K3MnF6 (space group #14) by r2SCAN+U → effective density of valence states at 300 K 1.1e+21 per cm³, distance to the next valence band of its spin 0.00 eV, distance to the valence top of the other spin 2.27 eV
TaFeRuPt (space group #47) by DFT-r2SCAN → resistivity times mean free path along worst axis 13.7 ×10⁻¹⁶ Ω m², spin polarisation of current -46 %
ordered Ta0.1875Nb0.8125 (space group #38) by DFT-r2SCAN → interband ε2 (0.5 eV) 22, interband ε2 (0.75 eV) 8.2, interband ε2 (1 eV) 8.0, interband ε2 (1.25 eV) 11, interband ε2 (1.5 eV) 12, interband ε2 (2 eV) 15
Ca2N (space group R-3m) by HSE06+D3 → bulk modulus 41 GPa; vs measured: bulk modulus = 45 GPa (synchrotron powder XRD in a diamond-anvil cell at room temperature)
Y2H2ClI3 (space group #156) by DFT (LDA) → formation energy -1.70 eV per atom
Cu6GeWSe8 (space group #186) by r2SCAN shifted to the HSE06 gap → calculated onset above band gap 0.02 eV, onset of direct absorption at 10 per μm 2.15 eV, direct absorption at 589 nm 8.9 per μm, efficiency of an ideal solar cell 0.5 μm thick by direct absorption 32.4 %
SrRuO3 (space group #167), dilute-limit Al incorporation by DFT-r2SCAN (remark: it replaces Ru; with a chemical potential of -1.2 eV for the replaced atom) → heat of solution from its element -6.74 eV
Mg2InMoO6 (space group #1), at 300 K by r2SCAN+U → lattice thermal conductivity (a) 6.4 W/(m K), lattice thermal conductivity (b) 6.5 W/(m K), lattice thermal conductivity (c) 6.5 W/(m K)
WCu3As4 (space group #8) by r2SCAN+rVV10 → volume 16.3 Å³ per atom
amorphous Hf0.6La0.4O1.54N0.17/GaN by r2SCAN with hybrid band edges (remark: a learned potential made the glass) → hole barrier 0.033 eV
VCo (space group #221), -1.5% uniaxial strain along [111] by DFT-r2SCAN → volume 12.0 Å³ per atom
Ni3Pt2Cu2 (space group #12) by DFT-r2SCAN → sizes of spin moments (with spin-orbit coupling, Ni) 0.70 μB, sizes of spin moments (with spin-orbit coupling, Pt) 0.23 μB, net spin moment (with spin-orbit coupling) 2.39 μB per formula unit